Electron affinity
- bismuth (Bi): 91 kJ/mol
- astatine (At): 233 kJ/mol
- radon (Rn): no stable anion
- thorium (Th): 59 kJ/mol
- uranium (U): 30 kJ/mol